DFT results

formula  space group  theory  result  measured
CsNaN4  I41/amd  r2SCAN  ΔE_hull 42 meV per atom; cohesion energy 3.63 eV per atom; electronic DOS g(E_F) 0.33 per eV per atom; bare Sommerfeld coefficient 4.62 mJ/(mol K²); calculated density 3.07 g/cm^3  -
SnNi2Co15  #63  a learned potential, harmonic, on a structure that the potential relaxed and DFT didn't  ω_upper/ω_lower of the lowest phonon gap (MLIP, 1 if none) 1; ZPE (MLIP) 34.9 meV per atom; S_vib (298 K, MLIP) 533 J/(mol K)  -
Zn3RhBa  #221  r2SCAN  ΔE_hull 15 meV per atom; cohesion energy 2.76 eV per atom; electronic DOS g(E_F) 0.51 per eV per atom; bare Sommerfeld coefficient 6.05 mJ/(mol K²); calculated density 6.31 g/cm^3  -
MgSO4  Pmn21  PET-OMAD-S (machine-learned potential)  lowest q = 0 optical phonon frequency ν_opt (minus sign if imaginary) 158.6 cm⁻¹; directionally averaged linear coefficient of thermal expansion (CTE) at room temperature 11.81 ×10⁻⁶ K⁻¹; mode-averaged Grüneisen parameter at room temperature 1.085; constant-pressure heat capacity (Cp) at room temperature 98.34 J/(mol K); standard entropy at 298.15 K 92.52 J/(mol K)  MgSO4 (Cmcm): linear thermal expansion coefficient 12.5 10⁻⁶/K (300 K, neutron powder diffraction); MgSO4 (orthorhombic): standard entropy 91.6 J/(mol K) (298 K); MgSO4 (phase not stated): heat capacity 96.5 J/(mol K) (298 K)